DFT results

Q: What does r2SCAN give for Pb2Sn2HgS5 (space group Cm, monoclinic) ((010) biaxial strain, ε = +1.5%)?
A: The average volume per atom is 26.4 A^3/atom.

Q: What does r2SCAN give for Sc2PtZn (space group P4/mmm, tetragonal)?
A: The resistivity–mean free path product along the worst axis is 15.5 ×10⁻¹⁶ Ω m².

Task: estimate the r2SCAN result for Tm2O3 (space group Ia-3, cubic).
Answer: frequency of the highest polar LO mode 622 cm^-1

Task: estimate the evGW0@r2SCAN result for Ga2Al2Te3Se3 (space group P1, triclinic).
Answer: calculated E_g 1.69 eV

Task: estimate the r2SCAN result for NaSr3Gd(PO4)3F (space group P-3).
Answer: nearest-neighbour P–O distance 1.53 Å, nearest-neighbour Gd–O distance 2.40 Å, nearest-neighbour Sr–F distance 2.41 Å and nearest-neighbour Na–O distance 2.43 Å

Task: estimate the r2SCAN result for MgNb2O6 (space group P42/mnm).
Answer: formation energy -2.96 eV/atom
Experiment gives MgNb2O6 (Pbcn) a formation enthalpy of -2576 kJ/mol, or -2.966 eV/atom (powder, DSC heat of reaction of MgO with Nb2O5).

Q: What does PBEsol give for SrPt3Cu2 (space group P6/mmm, hexagonal)?
A: The lowest Γ-point phonon frequency excluding acoustic modes (imaginary reported as negative) is 64.67 cm^-1, the 300 K lattice-scattering resistivity in the basal plane is 26.15 micro-ohm cm, the c-axis electron-phonon resistivity at room temperature is 17.87 micro-ohm cm, the total EPC strength λ is 0.261 and the average distance an electron travels between collisions at room temperature is 9.311 nm.

Q: What does HSE06 give for NaInOSe (space group Pmc21, orthorhombic)?
A: The calculated direct gap E_g^dir is 2.79 eV and the calculated electronic band gap E_g with SOC included is 2.67 eV.

Task: estimate the HSE06 result for the neutral v_Cd defect (site 4 of 6) in Cd6S4SeTe (space group P3m1, trigonal) (simulation box of 36 atoms) (remark: doubtful: a missing or small moment may come from starting with too little spin, or none).
Answer: total spin magnetic moment of the cell 0.000 Bohr magnetons and maximum atom-resolved spin moment 0.000 Bohr magnetons

Task: estimate the HSE06 with spin–orbit coupling result for electrons in Na2S2O8 (space group P-1, triclinic) (remark: The electrons are so heavy that they may hop rather than move in bands, which the calculation assumes).
Answer: Seebeck coefficient at room temperature and a carrier concentration of 1e+18 cm⁻³ -751 uV/K, Seebeck coefficient at room temperature and a carrier concentration of 1e+19 cm⁻³ -553 uV/K, Seebeck coefficient at room temperature and a carrier concentration of 1e+20 cm⁻³ -355 uV/K and Seebeck coefficient at room temperature and a carrier concentration of 1e+21 cm⁻³ -160 uV/K

Q: What does r2SCAN give for CrZrNbTe4 (space group Cm, monoclinic)?
A: The largest atomic magnetic moment is 3.55 Bohr magnetons, the magnetisation μ_0M is 0.00 T, the Fermi-level spin polarization magnitude is 0.00 % and the magnetic energy difference ΔE = E_other − E_FM (lowest-energy other order) is -22 meV per magnetic atom.

Q: What does r2SCAN+rVV10 give for BaGa2Te4 (space group Cccm, orthorhombic) (for T = 600 K)?
A: The grain-interior phonon thermal conductivity parallel to a at 100 nm grain size is 1.0 W/mK, the intragrain lattice thermal conductivity along b for a grain size of 100 nm is 0.64 W/mK and the phonon thermal conductivity in the c direction inside one 100 nm grain is 0.50 W/mK.

Task: estimate the r2SCAN+rVV10 result for EuCl3 (space group P21/m, monoclinic).
Answer: E above hull 31 meV atom⁻¹, cohesion energy 3.95 eV/atom and theoretical density 4.37 g/cm³
When EuCl3 (hexagonal, P63/m) is measured, the density is 4.41 g/cm³ (298 K, X-ray density).

Q: What does r2SCAN+rVV10 give for a Pt3Sn(111)/LaScO3(001) stack (remark: this method failed a lab check: a work of adhesion's change between two substrates)?
A: The reversible work per unit area to separate the interface into two free surfaces is 1.30 J m⁻², the adhesion work (no more than twice the surface energy of the metal) is 1.30 J m⁻² and the wetting angle is 104 degrees.

Q: What does r2SCAN give for K3LiCd2F9 (space group P-3m1)?
A: The zz component of the Li electric-field-gradient tensor in its principal axis system is -0.01 ×10²¹ V/m², the zz component of the Cd electric-field-gradient tensor in its principal axis system is 0.32 ×10²¹ V/m² and the (V_xx − V_yy)/V_zz at the Cd site is 0.00.

Task: estimate the r2SCAN result for CuAsP (space group P21/c) (remark: without LO-TO splitting).
Answer: highest phonon wavenumber at q = 0 (without LO–TO splitting) 473 cm^-1

Q: What does r2SCAN give for Hf2NiGa3 (space group R-3m)?
A: The formation energy is -0.53 eV/atom.

Q: What does HSE06 give for AgZnGaSe3 (space group Cm)?
A: The calculated largest energy gap near the Fermi level is 1.101 eV and the calculated energy gap between occupied and unoccupied states is 1.101 eV.

Q: What does r2SCAN+rVV10 with HSE06 band edges give for the v_Sb defect in Ba3Sb2O (space group Pbam, orthorhombic) (site multiplicity 4, Wyckoff letter h, frac. coords 0.11 0.98 0.5) (remark: further charges may be stable)?
A: The no. of unpaired e⁻ (charge +1) is 0.00 and the no. of unpaired e⁻ (charge 0) is 1.

Task: estimate the r2SCAN result for BaAu6Si (space group R-3m, rhombohedral).
Answer: elastic stiffness constant C11 145 GPa, elastic stiffness constant C12 85.8 GPa, elastic stiffness constant C13 67.9 GPa, elastic stiffness constant C33 108 GPa, elastic stiffness constant C44 7.9 GPa and elastic stiffness constant C14 1.3 GPa

Task: estimate the r2SCAN result for Ca2Pt4SnGe3 (space group P-4m2, tetragonal).
Answer: shear modulus 22.6 GPa, E 63.5 GPa, Poisson's ratio 0.41, theoretical density 10.2 g/cm³, bulk modulus of elasticity 110 GPa and Ranganathan–Ostoja-Starzewski anisotropy index 2.1

Q: What does r2SCAN+rVV10 with HSE06 band edges give for the In_Cd defect in ordered CdTe0.75Se0.25 (space group R3m, rhombohedral) (on the 3a site, fractional coordinates 0, 0, 0.74)?
A: The (0/+) thermodynamic transition level above the valence band edge is 1.18 eV and the (0/+) thermodynamic transition level below the conduction band edge is 0.01 eV.

Q: What does r2SCAN give for an ordered W0.25Mo0.75(10-11) slab (space group R-3m, rhombohedral) (WMo termination above 2 Mo and, on the other side, 2 Mo termination above WMo)?
A: The mean specific surface energy is 3.29 J m⁻² and the mean surface stress (f_xx + f_yy)/2 (tension positive) is 3.0 N/m.

Task: estimate the r2SCAN with independent particles and HSE06's gap, where absorption reaches 1 per μm result for FrH (space group Pm-3m) (remark: by direct transitions alone, 0.05 eV above the indirect gap).
Answer: photon energy at α = 1 × 10⁴ cm⁻¹ 3.24 eV

Q: What does r2SCAN+rVV10 give for gibbsite Al(OH)3 (space group P21/c)?
A: The mean Bader basin volume V_Bader of Al is 3.2 Å³, the mean Bader basin volume V_Bader of O is 13.7 Å³ and the mean Bader basin volume V_Bader of H is 1.9 Å³.

Q: What does HSE06 with spin–orbit coupling give for electrons in Ga2S3 (space group R-3m, rhombohedral)?
A: The Seebeck coefficient at room temperature and a carrier concentration of 1e+18 cm⁻³ is -432 uV/K, the Seebeck coefficient at room temperature and a carrier concentration of 1e+19 cm⁻³ is -240 uV/K, the Seebeck coefficient at room temperature and a carrier concentration of 1e+20 cm⁻³ is -85 uV/K and the Seebeck coefficient at room temperature and a carrier concentration of 1e+21 cm⁻³ is -27 uV/K.

Task: estimate the r2SCAN+rVV10 with HSE06 band edges result for the H_i defect in SrTeSe2 (space group Pm, monoclinic) (at the chemical potential limit most favorable to the defect).
Answer: ΔE_f(q = +1) with the Fermi energy at the VBM 0.78 eV and ΔE_f(q = 0) with the Fermi energy at the VBM 1.71 eV

Q: What does HSE06 give for MgGaN (space group P4/nmm, tetragonal)?
A: The calculated E_g is 0.00 eV.

Q: What does r2SCAN+rVV10 give for Pb3MgBr8 (space group R-3m, rhombohedral)?
A: The electron effective mass for density of states calculations is 1.6 m_0, the conduction-band effective DOS at room temperature is 5.3e+19 cm^-3, the energy separation between the two lowest conduction bands is 0.29 eV, the m_h is 2.1 m_0, the density-of-states mass m_d* for holes is 5.3 m_0 and the N_V (300 K) is 3.1e+20 cm^-3.

Task: estimate the r2SCAN+rVV10 result for Ba8PtZn2 (space group C2/m, monoclinic).
Answer: E above hull 61 meV atom⁻¹, cohesion energy 2.69 eV/atom, theoretical density 4.26 g/cm³ and heat of formation with spin-orbit effects included -0.200 eV/atom

Task: estimate the PBEsol result for Cd2In3AlO8 (space group R-3m, rhombohedral) (remark: without LO-TO splitting).
Answer: highest phonon wavenumber at q = 0 (without LO–TO splitting) 612 cm^-1

Task: estimate the r2SCAN result for Ca3Pt3Ga8 (space group Immm).
Answer: nearest-neighbour Pt–Ga distance 2.53 Å, nearest-neighbour Ca–Pt distance 3.01 Å and nearest-neighbour Ca–Ga distance 3.07 Å